Computed values

monoclinic BeZnGe₂N₄ (Pc, #7) was studied in HSE06 hybrid DFT, where its calculated E_gap equals 4.0 eV.
hydrazine borane (BN₂H₇) was studied in HSE06 hybrid DFT, where its calculated E_gap equals 7.3 eV.
Within HSE06 hybrid DFT, hexagonal Ga₃SmK₃B₁₂S₁₂I (P6₃22, #182) (remark: 4f levels left out) is found to have a calculated E_gap of 3.4 eV. In the lab, Ga3SmK3B12S12I (P6322) shows an optical gap of 2.35 eV (diffuse reflectance).
LiNbSeO6 (R3) (on the lattice of LiNbTeO6) was studied in HSE06 hybrid DFT, where its calculated E_gap equals 2.6 eV.
PdTiF6 (R-3) was studied in HSE06 hybrid DFT, where its calculated E_gap equals 4.1 eV.
tetragonal CoLaGe (P4/nmm, #129) (magnetic moments reversed on every other (001) plane) was studied in HSE06 hybrid DFT, where its calculated E_gap equals 0.0 eV.
Within HSE06 hybrid DFT, monoclinic AlGa₆N₂As₅ (Cm, #8) (-3.6% [010] uniaxial strain) is found to have a calculated E_gap of 0.6 eV.
Within r2SCAN meta-GGA, rhombohedral TlNi₂Fe₆LaSb₂₄ (R3̄, #148) is found to have a calculated E_gap of 0.4 eV.
orthorhombic Ta₃ScN₆ (Pmc2₁, #26) was studied in r2SCAN meta-GGA, where its calculated E_gap equals 0.0 eV.
tetragonal ordered Mg₀.₅Hg₀.₅C₂N₂S₂ (I4̄, #82) was studied in GW (G₀W₀@HSE06), where its calculated E_gap equals 4.9 eV.
trigonal Mn₂SrRb₃F₉ (P3̄m1, #164) was studied in HSE06 hybrid DFT, where its calculated E_gap equals 5.2 eV.
trigonal magnesium aluminate (P3m1, #156) was studied in HSE06 hybrid DFT, where its calculated E_gap equals 6.5 eV.
Within HSE06 hybrid DFT, rhombohedral zinc silicon nitride (R3̄m, #166) (under uniaxial strain of +1% in the [112̄0] direction, other dimensions fixed) is found to have a calculated E_gap of 3.6 eV.
monoclinic C₇H₄N₄O₃Zn (P2₁/c, #14) was studied in HSE06 hybrid DFT, where its calculated E_gap equals 4.6 eV.
Within HSE06 hybrid DFT, trigonal RhLiCs₂Cl₆ (P3̄m1, #164) is found to have a calculated E_gap of 3.4 eV.
Within rVV10, brannerite-type magnesium metavanadate is found to have a calculated E_gap of 2.5 eV.
trigonal W₃TaS₅Te₃ (P3m1, #156) ((0001)-plane biaxial strain: -1.5%) was studied in HSE06+D3(BJ), where its calculated E_gap equals 0.0 eV.
orthorhombic NbBiCa₂O₆ (Cmc2₁, #36) was studied in HSE06 hybrid DFT, where its calculated E_gap equals 4.3 eV.
monoclinic tin diselenide (P2₁/c, #14) was studied in r2SCAN+rVV10, where its calculated E_gap equals 1.8 eV. As measured, SnSe2 (P-3m1) has a band gap of 1.02 eV.
Within HSE06 hybrid DFT, monoclinic Cu₃YP₂ (C2/m, #12) is found to have a calculated E_gap of 0.0 eV.
Within HSE06 hybrid DFT, tetragonal AmAl₂AcO₆ (P4₂/ncm, #138) is found to have a calculated E_gap of 2.5 eV.
Within DFT-LDA, tetragonal Li₂Au₄YLa₅ (I4mm, #107) is found to have a calculated E_gap of 0.0 eV.
NaTaO3 (R3c) was studied in QSGW, where its calculated E_gap equals 5.4 eV. In experiments on NaTaO3 (perovskite, Pnma), the band gap is 4.0 eV (powder, diffuse reflectance).
Within DFT (PBEsol), orthorhombic PtTi₃B₄ (Pmmm, #47) (with the lattice vectors of V₃PtB₄) is found to have a calculated E_gap of 0.0 eV.
Within r2SCAN meta-GGA, tetragonal lead diselenide (I4/mcm, #140) (remark: doubtful: the gap is so narrow that the bands may be crossed or inverted) is found to have a calculated E_gap of 0.0 eV.
hexagonal NbRb₃F₈ (P6₃mc, #186) was studied in HSE06 hybrid DFT, where its calculated E_gap equals 5.0 eV.
Within HSE06 hybrid DFT, rhombohedral Sn₂ScLiO₆ (R3, #146) (under uniaxial strain of +2.4% in the [0001] direction, other dimensions fixed) is found to have a calculated E_gap of 4.2 eV.
Within HSE06 hybrid DFT, rhombohedral BiTlK₂Cl₆ (R3, #146) is found to have a calculated E_gap of 3.9 eV.
Within HSE06 hybrid DFT, Ba3NF3 (P21/m) is found to have a calculated E_gap of 2.3 eV.
Within LAK, monoclinic Ir₅Ta (C2/m, #12) is found to have a calculated E_gap of 0.0 eV.
monoclinic C₁₀H₁₂N₈O₄ (C2/c, #15) was studied in HSE06 hybrid DFT, where its calculated E_gap equals 2.9 eV.
monoclinic Cd₂MgTe₃ (Cm, #8) (Imm2 ordered phase) was studied in MN12-SX, where its calculated E_gap equals 2.1 eV.